DFT results

trigonal Sc3Pd4In2 [P-3m1] by r²SCAN => average volume per atom 18.0 Å³/atom
rhombohedral MnPdTe [R3m] by PBEsol => average volume per atom 20.0 Å³/atom
cubic MgZn3Te4 [P-43m], ε_biax = +3% in the (110) plane by r²SCAN => average volume per atom 31.0 Å³/atom
Au5Ag [Cmmm] by BEEF-vdW => average volume per atom 18.6 Å³/atom
stannite copper cadmium tin selenide [I-42m], -1% uniaxial deformation along [100] by vdW-DF => average volume per atom 27.7 Å³/atom; vs measured: unstrained Cu2CdSnSe4 (I-42m): volume 24.26 Å³/atom (diffraction)
Ti2S [P63/mmc] by mBEEF => average volume per atom 15.9 Å³/atom; vs measured: Ti2S (Pnnm): volume 14.72 Å³/atom (diffraction)
cubic MgScIr4 [F-43m], -0.5% uniaxial deformation along [111] by r²SCAN => average volume per atom 16.4 Å³/atom
hexagonal Mg12Zn2In3Ga [P-6], ε_biax = +1% in the (10-10) plane by HSE06 => average volume per atom 21.6 Å³/atom